{"formula": "Lu₂Ti₄O₁₁", "sg": "C2/c", "case": "chromium-on-titanium substitution, 8f site at (0.11, 0.02, 0.82), most favorable growth conditions for the defect", "xc": "r²SCAN with HSE06 band edges", "remark": "further charges may be stable", "ΔH_f (E_F = E_VBM + E_g/2) [eV]": 0.28}
{"formula": "YNiRhGa₂", "sg": "I-4m2", "xc": "r2SCAN", "electric field gradient (EFG) V_zz at yttrium nuclei [×10²¹ V/m²]": -3.99, "quadrupole asymmetry parameter for yttrium": 0.00, "electric field gradient (EFG) V_zz at nickel nuclei [×10²¹ V/m²]": -0.29, "quadrupole asymmetry parameter for nickel": 0.00, "modulus of the nickel nuclear quadrupole coupling e²Qq/h [MHz]": 1.14, "highest pure quadrupole resonance frequency of nickel [MHz]": 0.572}
{"formula": "TiNbInC", "sg": "P-6m2", "xc": "r2SCAN", "C11 [GPa]": 297, "C12 [GPa]": 98.5, "C13 [GPa]": 88.0, "C33 [GPa]": 276, "C44 [GPa]": 105}
{"formula": "CoRu₇", "sg": "P-6m2", "xc": "r2SCAN", "orbital-resolved DOS at E_F for Co 3d (eV⁻¹ per Co atom)": 1.04, "orbital-resolved DOS at E_F for Ru 4d (eV⁻¹ per Ru atom)": 0.91}
{"formula": "SrNiSn₃", "sg": "I4mm", "xc": "r2SCAN", "mean atomic volume [Å³ per atom]": 24.5, "experimental value": "volume 24.44 Å³/atom (diffraction)"}
{"formula": "alpha-Zn₃(BO₃)(PO₄)", "xc": "r2SCAN", "pressure shift rate of the highest-frequency vibrational mode [cm-1/GPa]": 9.4, "Grüneisen parameter of the highest-frequency mode": 0.74, "minimum mode Grüneisen parameter γ_min (ω ≥ 50 cm-1)": -1.7, "bulk modulus of elasticity [GPa]": 103}
{"formula": "CdAl₈", "sg": "I4/mmm", "xc": "SG4", "mean atomic volume [Å³ per atom]": 16.8}
{"formula": "TiNi2", "sg": "Fd-3m", "case": "-1.6% uniaxial strain along [001]", "xc": "PBEsol", "remark": "without LO-TO splitting", "highest phonon wavenumber at q = 0 (without LO–TO splitting) [cm-1]": 425}